Simulation summary

Pd8As2P (C2/m) by r²SCAN -> real permittivity ε′ at 633 nm -3.1, imaginary dielectric function ε2(633 nm) 20
Pd4AuZn3 (P4/mmm) by r²SCAN -> mean atoms-in-molecules (AIM) charge on Pd -0.31 e, mean atoms-in-molecules (AIM) charge on Au -0.35 e, mean atoms-in-molecules (AIM) charge on Zn 0.53 e
Ni2Mg3Ho2 (Cmmm) by r²SCAN -> shear modulus μ 27 GPa, modulus of elasticity 70 GPa
InNi3Ca3 (Cmcm) by r²SCAN -> number of 3d electrons per nickel atom in filled states 9.0, barycentre of the filled part of the Ni 3d band referenced to the Fermi energy -1.59 eV, number of 5s electrons per indium atom in filled states 1.5, barycentre of the filled part of the In 5s band referenced to the Fermi energy -5.95 eV, number of 5p electrons per indium atom in filled states 2.9, barycentre of the filled part of the In 5p band referenced to the Fermi energy -2.43 eV
PtNiF6 (Fm-3m) by HSE -> calculated min. direct gap 3.82 eV, calculated band gap including spin-orbit coupling 3.59 eV
Na2Ba6Nb2O17P2 (P-3m1) by r²SCAN -> B0 89 GPa
Hg2Cd2ZnSe5 (I-4m2), Cd vacancy by r2SCAN+rVV10 with HSE06 band edges (remark: further charges may be stable) -> ZPL position for hole capture by a center of charge +1 0.47 eV, classical activation energy for non-radiative capture of a hole by the defect with charge +1 0.01 eV
CoFeSb4 (P2/m) by r²SCAN -> electric field gradient Vzz at Fe -5.86 ×10²¹ V/m², η of the EFG at Fe 0.71, electric field gradient Vzz at Co 8.80 ×10²¹ V/m², η of the EFG at Co 0.80, absolute value of eQV_zz/h at the cobalt nucleus 89.4 MHz, highest ν_NQR(Co) 17.9 MHz
γ-lithium beryllium silicate, p-type carriers by r2SCAN+SOC -> S (600 K, doping 1e+18 cm⁻³) 766 uV/K, S (600 K, doping 1e+19 cm⁻³) 568 uV/K, S (600 K, doping 1e+20 cm⁻³) 374 uV/K, S (600 K, doping 1e+21 cm⁻³) 203 uV/K
GaPO4 (gallium orthophosphate) (I-4) by HSE -> calculated VBM–CBM gap 6.8 eV; vs experiment: GaPO4 (P3121): band gap = 7.1 eV
Ag6ClF5 (C2/m) by r²SCAN (remark: elastically unstable) -> ρ 6.98 g/cc
BaAgIn2Ge (I4mm) by r²SCAN -> Bader volume averaged over Ba sites 27.8 Å3, Bader volume averaged over Ag sites 24.9 Å3, Bader volume averaged over In sites 25.5 Å3, Bader volume averaged over Ge sites 27.8 Å3
Pt3PdMg2Si4 (P-4m2) by r²SCAN -> spectral width of the hyperbolic regime 0.00 eV, average imaginary part of the interband relative permittivity (800–2500 nm) 38
ZrGe2O6 (P-31m) by r²SCAN -> hole Fröhlich coupling constant 4.23, binding energy of the hole polaron 376 meV, average LO phonon energy 84 meV
RhCaSr2Ba (P4/mmm) by r²SCAN -> electric field gradient Vzz at Ba 0.69 ×10²¹ V/m², η of the EFG at Ba 0.00, absolute value of eQV_zz/h at the barium nucleus 3.95 MHz, highest ν_NQR(Ba) 1.97 MHz, electric field gradient Vzz at Sr -8.03 ×10²¹ V/m²
Al3AgAs2Te2 (P-4m2), N atom occupying a Te lattice site (NTe) by r2SCAN+rVV10 with HSE06 band edges -> charge-state transition level (0/-1) referenced to the VBM 0.09 eV, charge-state transition level (0/-1) under the CBM 1.44 eV
SrMg5Bi4 (P-3m1), holes by r2SCAN+SOC (remark: The undoped crystal's own electrons and holes change the coefficient by 10 μV/K or more up to 10¹⁹ per cm³ at 300 K, up to 10²⁰ at 600 K and up to 10²⁰ at 900 K, and the second set's often at heavier doping and lower temperature too. Those values, of which some even have their sign reversed, hang on the gap, and on giving electrons and holes the same relaxation time. r2SCAN usually makes a gap too narrow. HSE06 gives these bands no gap) -> S (600 K, doping 1e+18 cm⁻³) -83 uV/K, S (600 K, doping 1e+19 cm⁻³) -33 uV/K, S (600 K, doping 1e+20 cm⁻³) 118 uV/K
Al3CuPd4 (P4/mmm) by r²SCAN -> free-carrier plasma frequency 6.78 eV, square root of the mean-square Fermi velocity 8.82 ×10⁵ m/s, figure of merit ρ0λ 9.85 ×10⁻¹⁶ Ω m², min. plasma freq. 6.46 eV, maximum plasma frequency 6.93 eV, ρλ product along the best axis 9.20 ×10⁻¹⁶ Ω m²
Li2UPuF8 (I-4) by r2SCAN+U -> energy above the hull (EAH) 48 meV per atom, ρ 6.66 g/cc
antifluorite sodium selenide (Fm-3m) by r²SCAN -> temperature coefficient of the conduction band edge at 300 K (fixed lattice) -0.27 meV/K, conduction band edge shift due to zero-point motion in a fixed cell -54 meV, conduction band edge shift at 300 K (fixed lattice) -111 meV
HfKON (Pca21) by r²SCAN -> absolute value of eQV_zz/h at the hafnium nucleus 1073 MHz, highest ν_NQR(Hf) 218 MHz, electric field gradient Vzz at O -2.51 ×10²¹ V/m², η of the EFG at O 0.27, absolute value of eQV_zz/h at the oxygen nucleus 1.55 MHz, highest ν_NQR(O) 0.460 MHz
InMgSr (Pnma) by r²SCAN -> absolute value of eQV_zz/h at the magnesium nucleus 2.63 MHz, highest ν_NQR(Mg) 0.782 MHz, electric field gradient Vzz at In 6.18 ×10²¹ V/m², η of the EFG at In 0.50, absolute value of eQV_zz/h at the indium nucleus 115 MHz, highest ν_NQR(In) 18.8 MHz
SiO2 (I-42d) by GW (G0W0 from r2SCAN) -> calculated min. direct gap 9.80 eV, quasiparticle renormalization factor Z at the VBM 0.82, quasiparticle renormalization factor Z at the CBM 0.89; vs experiment: SiO2 (P42/mnm): optical gap = 8.75 eV (single crystal, 290 K, optical absorption threshold)
AlPt2Fe2 (C2/m) by GGA-PBEsol -> ρ 13.15 g/cc, mean nearest-neighbour (NN) spacing 2.560 Å, length of lattice vector a 8.246 Å, unit cell dimension b 3.731 Å, unit-cell edge length c 5.773 Å, β (conventional cell) 131.2 degrees
rock-salt tantalum mononitride by r²SCAN -> shear modulus μ 117 GPa, modulus of elasticity 316 GPa; vs experiment: TaN (hexagonal): Young's modulus = 590 GPa
Cd5Se3Te2 (R3m), +1.5% uniaxial strain along [0001] by bond-order (force field) -> lowest q = 0 optical phonon frequency ν_opt (minus sign if imaginary) 29.63 cm⁻¹
In3CaNa3Cl8 (R-3m) by HSE -> calculated min. direct gap 3.55 eV, calculated band gap including spin-orbit coupling 3.08 eV
α-aluminum oxide (R-3c), La–La defect pair (LaAl–LaAl) by PBE0 -> binding energy (La_Al^+1 + La_Al^+1 -> (La_Al-La_Al)^+2, isolated defects minus complex) 0.26 eV, binding energy (La_Al^0 + La_Al^+1 -> (La_Al-La_Al)^+1, isolated defects minus complex) 0.51 eV, binding energy (La_Al^0 + La_Al^0 -> (La_Al-La_Al)^0, isolated defects minus complex) 0.22 eV
rhombohedral BTO, +2% biaxial strain parallel to (10-10) by r²SCAN -> lowest q = 0 optical phonon frequency ν_opt (minus sign if imaginary) 156.0 cm⁻¹, average κL at 300 K 6.213 W/(m K), phonon thermal conductivity perpendicular to the c-axis at 300 K 6.540 W/(m K), lattice contribution to the c-axis thermal conductivity at 300 K 5.559 W/(m K), mean κ_lat of the monoisotopic crystal at T = 300 K 6.237 W/(m K); vs experiment: unstrained BaTiO3 (P4mm): thermal conductivity = 6.2 W/(m K) (300 K), thermal conductivity = 4.2 W/(m K) (single crystal, in the basal plane, 295 K, scanning thermal microscopy), thermal conductivity = 2.6 W/(m K) (single crystal, along c, 295 K, frequency-domain thermoreflectance)
Mg2Be2SeTe3 (P-4m2) by vdW-DF3-opt1 (remark: doubtful) -> harmonic average of the effective mass of holes over crystal directions 0.410 m_0
SnHg2SiAs4 (I-4), p-type carriers by r2SCAN+SOC (remark: The undoped crystal's own electrons and holes change the coefficient by 10 μV/K or more up to 10¹⁹ per cm³ at 300 K, up to 10²⁰ at 600 K and up to 10²⁰ at 900 K, and the second set's often at heavier doping and lower temperature too. Those values, of which some even have their sign reversed, hang on the gap, and on giving electrons and holes the same relaxation time. r2SCAN usually makes a gap too narrow) -> S (300 K, doping 1e+18 cm⁻³) -18 uV/K, S (300 K, doping 1e+19 cm⁻³) 182 uV/K, S (300 K, doping 1e+20 cm⁻³) 117 uV/K, S (300 K, doping 1e+21 cm⁻³) 43 uV/K
SiGe (110)/MoPt2Si3 interface by r2SCAN with HSE06 band edges (remark: this method failed its lab check) -> electron injection barrier 0.80 eV, hole injection barrier 0.24 eV